r2SCAN shifted to the HSE06 gap run on Ba2NdSbO6 in #148 finished: static refractive index n(0) = 1.94, high-frequency dielectric constant = 3.77, n at 589 nm = 1.97, Δn(λ → ∞) = 0.014, Δn at 589 nm = 0.014, νd = 43
r2SCAN run on CrB-type VB finished: imaginary dielectric function ε2 (interband only) at 0.5 eV = 54, imaginary dielectric function ε2 (interband only) at 0.75 eV = 45, imaginary dielectric function ε2 (interband only) at 1 eV = 41, imaginary dielectric function ε2 (interband only) at 1.25 eV = 37, imaginary dielectric function ε2 (interband only) at 1.5 eV = 29, imaginary dielectric function ε2 (interband only) at 2 eV = 20
PBEsol+SOC run on MgLaCu2 in #225 finished: D(E) averaged from about 0.2 eV below to about 0.2 eV above EF = 0.808 states/eV per atom
DD-RSH-CAM run on rock-salt CaO in Fm-3m, +4.5% shear strain between [110] and [001] finished: computed bandgap energy = 6.90 eV; vs experiment: unstrained CaO (Fm-3m): band gap = 6.9 eV (direct, from optical data)
r2SCAN run on Ti2Ge in #62 finished: average Bader charge of Ti = 0.87 e, average Bader charge of Ge = -1.74 e
r2SCAN+rVV10 run on Rh4Zn3As in #123 finished: V/N = 13.3 Å3/atom
r2SCAN run on Sc2HfIr2 in #164 finished: formation enthalpy = -0.96 eV/atom
PBEsol run on KBC in #187 finished: V/N = 11.3 Å3/atom
PBEsol run on CaLa2Te3(10-10) surface in #164, thickness t = 7.8 Å finished: E_vac − EF = 3.09 eV
r2SCAN run on orthorhombic Gd2TiO5 finished: V/N = 13.9 Å3/atom
r2SCAN run on AcSiBO5 in #152 finished: me* = 0.44 m_0
HSE06 run on C14H16MnN2O6 in #14 finished: computed monolayer band gap = 3.28 eV
r2SCAN+rVV10 run on Cs2C9 in #191 finished: net magnetic moment μ = 0.00 μ_B/atom
r2SCAN run on KZn(CO3)F in #188 finished: V/N = 13.0 Å3/atom; vs experiment: volume = 13.02 Å³/atom (293 K, diffraction)
HSE06 run on AgNb2F12 in #2 finished: computed direct band gap = 3.26 eV
r2SCAN run on monoclinic ZrO2 in P21/c, La on Zr's site next to Ta on Zr's site finished: binding energy of the complex (positive if bound) for (La_Zr-Ta_Zr)⁺ from La_Zr⁰ + Ta_Zr⁺ = 0.08 eV, binding energy of the complex (positive if bound) for (La_Zr-Ta_Zr)⁰ from La_Zr⁻ + Ta_Zr⁺ = 0.28 eV, binding energy of the complex (positive if bound) for (La_Zr-Ta_Zr)⁻ from La_Zr⁻ + Ta_Zr⁰ = 0.15 eV
r2SCAN with HSE06 band edges run on rhombohedral perovskite LaGaO3, Cl_O defect, at the chemical potential limit most favorable to the defect finished: energy of formation for net charge +1 with the electron chemical potential at the VBM = 0.03 eV, energy of formation for net charge 0 with the electron chemical potential at the VBM = 5.49 eV, energy of formation for net charge -1 with the electron chemical potential at the VBM = 11.26 eV
r2SCAN run on BaGeB2S6 in #1 (remark: signs depend on the cell's orientation) finished: SHG coefficient d12 = 5.05 pm/V, SHG coefficient d14 = -3.25 pm/V, SHG coefficient d32 = -1.34 pm/V, SHG coefficient d33 = 0.60 pm/V
r2SCAN+rVV10 run on C8H12Cl2CuN6 in #14 finished: mh* (2° from a) = 13 m_0, b-axis hole effective mass = 17 m_0
HSE06 run on SiSeS(2 0 -1) surface in #12, top layer S, then Se, from the bulk band edges finished: surface ionization energy = 6.54 eV
r2SCAN run on L12 CrPt3 finished: local spin moment on Cr = 3.14 μ_B, local spin moment on Pt = 0.05 μ_B; vs experiment: ordered moment = 2.88 μB (for Cr, polarized neutron diffraction), ordered moment = 0.27 μB (Cu3Au (L1_2) type, for Pt, 298 K, antiparallel to Cr moment, neutron diffraction)
r2SCAN run on Li3BN2 in #14 finished: average Bader charge of Li = 0.88 e, average Bader charge of B = 2.09 e, average Bader charge of N = -2.36 e
r2SCAN run on Cu2GaSeS2 in #9 finished: Se 4p-band center vs. EF (occupied states) = -3.36 eV, S 3p orbital occupancy per atom = 4.8, S 3p-band center vs. EF (occupied states) = -3.75 eV
r2SCAN run on LaCuGa2Al in #119 finished: absorption cross section per unit volume of a small sphere in water from 400 to 700 nm = 13 μm²/μm³, absorption cross section per unit volume of a small sphere in water from 700 to 1350 nm = 5.0 μm²/μm³